Computed values

1. AgI in F-43m, (211)-oriented surface: r2SCAN+rVV10 specific surface energy 0.23 J/m²
2. PtRb2Sb2 in Cmcm: r2SCAN+rVV10 conduction-band effective mass 0.33 m_0
3. Al5Ti in P6_322, (21-30)-oriented surface: r2SCAN workfunction 4.08 eV
4. Ra2La3Cu2AmO10 in Amm2: r2SCAN+U formation energy -2.85 eV/atom
5. ordered RbSbS0.5Se1.5 in P1: r2SCAN ⟨ε_∞⟩ 5.147, orientationally averaged refractive index in the long-wavelength limit 2.269
6. N6TaZr5 in C2/m, (131)-oriented surface, N6TaZr5 termination above N6TaZr5: r2SCAN azimuthally averaged tensile surface stress 4.4 N/m
7. CePt5 in P6/mmm: r2SCAN atomic volume 18.4 Å3/atom; vs experiment: volume = 18.19 Å³/atom (diffraction)
8. amorphous Ta95Ba5 oxide: r2SCAN+rVV10 (remark: a learned potential made the glass) mass density ρ_m 7.405 g/cm^3, Young's modulus E 87.575 GPa, mean number of nearest neighbours around a cation 5.859, mean bond length 2.030 angstrom, energy of formation -3.049 eV/atom